Task: estimate the rSCAN result for BiIn5Ag2Ni2 (P3m1, no. 156).
Answer: calculated band gap 0.00 eV

Task: estimate the r2SCAN+rVV10 result for NbTa2S6 (C2/m, no. 12).
Answer: calculated band gap 0.00 eV

Task: estimate the HSE result for CsC3ON3 (P21/c).
Answer: calculated band gap 3.76 eV

Q: What does HSE give for famatinite-type In0.75Ga0.25As (I-42m, no. 121)?
A: The calculated band gap is 0.53 eV.
When In0.75Ga0.25As (alloy, F-43m) is measured, the band gap is 0.57 eV (13 K, photoluminescence).

Q: What does HSE give for AuMoZr2 (Fm-3m, no. 225) (+2% biaxial strain in the (001) plane)?
A: The calculated band gap is 0.00 eV.

Task: estimate the GW (G0W0 from r2SCAN) result for Sr7SnB6O18 (R-3, no. 148).
Answer: calculated band gap 6.89 eV

Q: What does HSE give for C12H10Br2Se2 (P21, no. 4)?
A: The calculated band gap is 2.40 eV.

Task: estimate the HISS result for a film, in (010) orientation, of Ru2MoNb3 (about 13 Å thick ({110} on the underlying cubic axes), with Ir for the outermost Ru).
Answer: calculated band gap 0.00 eV